Computed values

LaNi2RuGa4 (space group R-3m, No. 166); DFT (r2SCAN); energy above the convex hull 67 meV/atom; cohesion energy 4.35 eV per atom; density of states at the Fermi energy 0.48 per eV per atom; bare electronic specific heat coefficient γ 9.12 mJ/(mol K²); density ρ 7.97 g/cm^3
Y2CoGa2 (space group C2/m); DFT (r2SCAN); energy above the convex hull 53 meV/atom; cohesion energy 4.29 eV per atom; density of states at the Fermi energy 0.59 per eV per atom; bare electronic specific heat coefficient γ 6.95 mJ/(mol K²); density ρ 6.05 g/cm^3
Mn3Ir (space group P21/m); DFT (r2SCAN); energy above the convex hull 15 meV/atom; cohesion energy 4.55 eV per atom; density of states at the Fermi energy 0.54 per eV per atom; bare electronic specific heat coefficient γ 5.04 mJ/(mol K²); density ρ 10.61 g/cm^3; formation energy per atom including spin-orbit coupling -0.344 eV per atom; vs expt.: Mn3Ir (L12 (AuCu3 type), Pm-3m): density 11070 kg/m³
gamma-Ti3O5 (space group C2/c, No. 15), -2.4% uniaxial strain along [100]; PBEsol+DMFT; electronic heat capacity coefficient 16.744 mJ/(mol K²)
LaY2In (space group P4/mmm); DFT (r2SCAN); energy above the convex hull 47 meV/atom; cohesion energy 3.97 eV per atom; density of states at the Fermi energy 0.64 per eV per atom; bare electronic specific heat coefficient γ 6.00 mJ/(mol K²); density ρ 5.74 g/cm^3
LaPdAu (space group P-62m); DFT (r2SCAN); energy above the convex hull 0.0 meV/atom; cohesion energy 4.71 eV per atom; density of states at the Fermi energy 0.46 per eV per atom; bare electronic specific heat coefficient γ 3.27 mJ/(mol K²); density ρ 10.87 g/cm^3; formation energy per atom including spin-orbit coupling -0.899 eV per atom
AgTiNbO5 (space group C2/m, No. 12); PET-MAD, harmonic, on a structure that the potential relaxed and DFT didn't; ω_upper/ω_lower of the lowest phonon gap (MLIP, 1 if none) 1.01; vibrational zero-point energy calculated with a machine learning force field 62.9 meV/atom; vibrational entropy at 298 K from a machine-learning potential 180.0 J/(mol K)
Li3NdSb2 (space group P-3m1, No. 164); DFT (r2SCAN) (remark: 4f levels left out); energy above the convex hull 0.0 meV/atom; density of states at the Fermi energy 0.016 per eV per atom; bare electronic specific heat coefficient γ 0.24 mJ/(mol K²); density ρ 5.05 g/cm^3; formation energy per atom including spin-orbit coupling -0.996 eV per atom
Ca2CoWO6 (space group P21/c); r²SCAN+U; volume V at T = 300 K 11.80 Å^3/atom; theoretical density at a temperature of 300 K 5.89 g/cm^3; bulk modulus without zero-point or thermal effects 156 GPa; bulk modulus at 0 K 151 GPa; bulk modulus at 300 K 148 GPa; constant-pressure heat capacity at 300 K 199 J/(mol K); vs expt.: volume 11.67 Å³/atom (diffraction)
VFe4Ga (space group Cmmm, No. 65); DFT (r2SCAN); energy above the convex hull 22 meV/atom; cohesion energy 4.48 eV per atom; density of states at the Fermi energy 0.63 per eV per atom; bare electronic specific heat coefficient γ 8.88 mJ/(mol K²); density ρ 7.73 g/cm^3
amorphous In12Ge31Si13Se44; r²SCAN+rVV10 (remark: a learned potential made the glass); S_vib(300 K) 4.62 k_B per atom; vibrational zero-point energy 30.3 meV/atom
Y2Zr4Al3C3 (space group C2/c); DFT (r2SCAN); energy above the convex hull 47 meV/atom; cohesion energy 6.11 eV per atom; density of states at the Fermi energy 0.36 per eV per atom; bare electronic specific heat coefficient γ 10.1 mJ/(mol K²); density ρ 5.01 g/cm^3
Y3CoAl3Sn2 (space group P-62m, No. 189); PBEsol+DMFT; electronic heat capacity coefficient 7.731 mJ/(mol K²)
ordered Sr2Ga0.5Al0.5 (space group P4/mmm, No. 123); DFT (r2SCAN); energy above the convex hull 53 meV/atom; cohesion energy 2.47 eV per atom; density of states at the Fermi energy 0.48 per eV per atom; bare electronic specific heat coefficient γ 3.39 mJ/(mol K²); density ρ 3.23 g/cm^3
Y3Au2Si3 (space group Cmcm, No. 63); DFT (r2SCAN); energy above the convex hull 52 meV/atom; cohesion energy 5.01 eV per atom; density of states at the Fermi energy 0.38 per eV per atom; bare electronic specific heat coefficient γ 7.12 mJ/(mol K²); density ρ 7.66 g/cm^3; formation energy per atom including spin-orbit coupling -0.881 eV per atom
CaCu3Co4O12 (space group Im-3, No. 204); r²SCAN+U; Cv (T = 50 K) 24 J/(mol K); Cv (T = 100 K) 112 J/(mol K); Cv (T = 200 K) 268 J/(mol K); Cv (T = 298 K) 358 J/(mol K); Cv (T = 600 K) 454 J/(mol K); Cv (T = 1000 K) 482 J/(mol K)
NiCuCl6 (space group R-3, No. 148); PBEsol+DMFT; electronic heat capacity coefficient 25.392 mJ/(mol K²)
RbNF6 (space group R-3, No. 148); DFT (r2SCAN); Cv (T = 50 K) 53.6 J/(mol K); Cv (T = 100 K) 81.6 J/(mol K); Cv (T = 200 K) 130.4 J/(mol K); Cv (T = 298 K) 157.6 J/(mol K); Cv (T = 600 K) 186.4 J/(mol K); Cv (T = 1000 K) 194.4 J/(mol K)
Pd6AuSb2 (space group C2/m, No. 12); DFT (r2SCAN); energy above the convex hull 70 meV/atom; cohesion energy 4.00 eV per atom; density of states at the Fermi energy 0.42 per eV per atom; bare electronic specific heat coefficient γ 9.00 mJ/(mol K²); density ρ 11.92 g/cm^3; formation energy per atom including spin-orbit coupling -0.311 eV per atom
amorphous Cu72Nb28; DFT (r2SCAN) (remark: a learned potential made the glass; the alloy has partly unmixed); S_vib(300 K) 4.15 k_B per atom; vibrational zero-point energy 30.2 meV/atom
amorphous W64Si36; DFT (r2SCAN) (remark: a learned potential made the glass); S_vib(300 K) 3.73 k_B per atom; vibrational zero-point energy 38.6 meV/atom
CsKSiSeS2 (space group C2/m, No. 12); r²SCAN+rVV10; Cv (T = 50 K) 60.6 J/(mol K); Cv (T = 100 K) 95.4 J/(mol K); Cv (T = 200 K) 124.2 J/(mol K); Cv (T = 298 K) 135.6 J/(mol K); Cv (T = 600 K) 145.8 J/(mol K); Cv (T = 1000 K) 148.2 J/(mol K)
Zr5CuSb3 (space group P6_3/mcm, No. 193); DFT (r2SCAN); energy above the convex hull 0.0 meV/atom; cohesion energy 5.22 eV per atom; density of states at the Fermi energy 0.48 per eV per atom; bare electronic specific heat coefficient γ 10.08 mJ/(mol K²); density ρ 7.86 g/cm^3; formation energy per atom including spin-orbit coupling -0.776 eV per atom
MgMn5S8 (space group I-4m2, No. 119); DFT (r2SCAN); energy above the convex hull 48 meV/atom; cohesion energy 3.97 eV per atom; density of states at the Fermi energy 0.31 per eV per atom; bare electronic specific heat coefficient γ 10.4 mJ/(mol K²); density ρ 3.46 g/cm^3